Calculated properties

Calculations on a bromine-for-selenium substitution in α-As2Se3 (at (0.13, 0.62, 0.6), Wyckoff 4e, for the growth condition that minimizes the defect's E_f) with r²SCAN+rVV10 with HSE06 band edges yield a defect formation energy ΔH_D,q (q = +1, E_F = E_V) of 0.37 eV, a defect formation energy ΔH_D,q (q = 0, E_F = E_V) of 1.40 eV and a defect formation energy ΔH_D,q (q = -1, E_F = E_V) of 2.92 eV.

With r²SCAN + SOC, we obtain for monoclinic PdS2SeSi (space group C2/m, monoclinic) a spin-splitting energy ΔE (VB) of 0.00 meV, a VB spin-splitting coefficient α of 0.00 eV Å, a spin splitting of the conduction band of 0.00 meV and a conduction-band spin-splitting coefficient α of 0.00 eV Å.

With PBEsol, we obtain for the (001) facet of monoclinic O2RbSb (space group C2/c, monoclinic) (9.3 Å thick) a surface electron affinity χ of 2.26 eV.

Calculations on monoclinic Br5CsCuY (space group C2/c, monoclinic) with r²SCAN+rVV10 yield an electric field gradient V_zz at Cu of -1.19 ×10²¹ V/m², a η of the EFG at Cu of 0.41, a magnitude of C_Q(Cu) of 6.35 MHz and a highest NQR transition frequency for Cu of 3.26 MHz.

Calculations on rhombohedral O6Sc2SnZn (space group R3, rhombohedral) (constrained to the ZnIn2SnO6 lattice) with HSE06 yield a calculated band gap E_g of 4.65 eV.

Calculations on orthorhombic Ge2NdPt (space group Immm, orthorhombic) with r2SCAN yield an electronic density of states at the Fermi level N(E_F) of 0.29 per eV per atom.

Calculations on ScMnGe (space group Pnma) with PBEsol (remark: not the ground state) yield an enthalpy of formation of -0.57 eV atom⁻¹.

Calculations on monoclinic Ir6NiRu2 (space group C2/m, monoclinic) with r2SCAN yield a Ni 3d electron count per atom (filled states) of 8.8, an occupied Ni 3d band centre relative to E_F of -2.04 eV, a Ru 4d electron count per atom (filled states) of 7.2, an occupied Ru 4d band centre relative to E_F of -3.36 eV, an Ir 5d electron count per atom (filled states) of 7.8 and an occupied Ir 5d band centre relative to E_F of -3.92 eV.

With LDA, we obtain for tetragonal PV (space group I41md, tetragonal) (remark: without LO-TO splitting) an ω_max(Γ) of 418 cm-1.

Calculations on tetragonal FeNbPt14 (space group P4/mmm, tetragonal) with r2SCAN yield a N_4d(E_F) of Nb in states/(eV·Nb atom) of 0.38, a N_3d(E_F) of Fe in states/(eV·Fe atom) of 0.38 and a N_5d(E_F) of Pt in states/(eV·Pt atom) of 0.93.

Calculations on tetragonal Ge2IrLaMn (space group I-4m2, tetragonal) with r2SCAN yield a plasma frequency of 2.12 eV, a v_F,rms of 2.82 ×10⁵ m/s, a λ × ρ_0 of 34.0 ×10⁻¹⁶ Ω m², a lowest Drude plasma frequency of 2.03 eV, an ω_p,max of 2.17 eV and a product of bulk resistivity and mean free path (ρ_0λ) along the optimal axis of 33.4 ×10⁻¹⁶ Ω m².

Calculations on tetragonal Rh2SnV (space group I4/mmm, tetragonal) with r2SCAN yield a Δa/a_0 in percent at a ΔV/V_0 of 1% of 0.43 and a percent change in lattice parameter c per 1% change in volume of 0.14.

With PBEsol+U, we obtain for orthorhombic Cr2Ni3O8 (space group C2221, orthorhombic) a stiffness coefficient c44 of 56.3 GPa, a stiffness coefficient c55 of 67.3 GPa and a stiffness coefficient c66 of 66.9 GPa.

With r²SCAN and r²SCAN+rVV10, we obtain for W2SeS3 (space group Pm) an ε_s of 11.0.

Calculations on hydrogen in an interstitial position in monoclinic Li3NbO4 (space group P2/c, monoclinic) (under the most favorable growth conditions for the defect) with r²SCAN with HSE06 band edges (remark: further charges may be stable) yield a defect formation energy ΔH_D,q (q = +1, E_F = E_V) of -2.19 eV, a defect formation energy ΔH_D,q (q = 0, E_F = E_V) of 2.45 eV and a defect formation energy ΔH_D,q (q = -1, E_F = E_V) of 6.99 eV.

With r2SCAN, we obtain for orthorhombic InRu6V5 (space group Immm, orthorhombic) a mean Bader charge on vanadium atoms of 1.14 e, a mean Bader charge on ruthenium atoms of -1.02 e and a mean Bader charge on indium atoms of 0.38 e.

Calculations on rhombohedral O12PdRb2Te3 (space group R-3m, rhombohedral) with r2SCAN yield an electric field gradient V_zz at Rb of 1.12 ×10²¹ V/m², a η of the EFG at Rb of 0.00, a magnitude of C_Q(Rb) of 3.61 MHz, a highest NQR transition frequency for Rb of 1.80 MHz, an electric field gradient V_zz at Te of -18.3 ×10²¹ V/m² and a η of the EFG at Te of 0.13.

Calculations on orthorhombic perovskite CrO3Sc with r²SCAN+U yield a root-mean-square displacement of Sc along one axis at 0 K of 0.042 angstrom, a root-mean-square displacement of Cr along one axis at 0 K of 0.035 angstrom and a root-mean-square displacement of O along one axis at 0 K of 0.053 angstrom.

Calculations on a neutral Cu vacancy in Zr2Cu2In (space group P42/mnm) (Cu-rich) with r2SCAN yield an unrelaxed formation energy E_f of 1.46 eV and a change in net magnetisation of 0.4 μ_B.

Calculations on CsTmZnSe3 (space group Cmcm) with r²SCAN+rVV10 yield a hole mass along the a-axis of 0.26 m0, a hole effective mass along [001] of 1.8 m0 and a m_h* (∥ b) of 4.7 m0.

Calculations on Na10YSb9Te20 (space group C2/c) with HSE06 yield a calculated band gap E_g of 1.46 eV.

Calculations on Na3SmSc2Te6 (space group C2/m) with r²SCAN+rVV10 yield a cell volume per atom of 29.7 Å3/atom.

With r²SCAN+rVV10, from the Fermi surface, we obtain for KAu8Ga14 (space group I4mm) an average plasma frequency ω_p of 5.13 eV.

With r²SCAN+rVV10, we obtain for orthorhombic O4Pb3 (space group Pbam, orthorhombic) (ε_[100] = -0.5%, uniaxial) a cell volume per atom of 16.4 Å3/atom. In the lab, unstrained O4Pb3 (P42/mbc) shows a volume of 18.20 Å³/atom (293 K, diffraction).